{"compound": "monoclinic Cr2Ge3O10", "space_group": "Cm", "method": "HSE06", "calculated VBM–CBM gap [eV]": 1.42}
{"compound": "β-Ag2MoO4", "method": "HSE06", "calculated VBM–CBM gap [eV]": 3.60, "measured": "optical gap = 3.38 eV (the highest of five samples, the lowest being 3.30 eV, at an unstated temperature, by diffuse reflectance, on a powder)"}
{"compound": "LaPdCuAs2", "space_group": "I-4m2", "method": "HSE06", "calculated VBM–CBM gap [eV]": 0.00}
{"compound": "trigonal RbMnNpBr6", "space_group": "P-31c", "method": "HSE06", "calculated VBM–CBM gap [eV]": 3.77}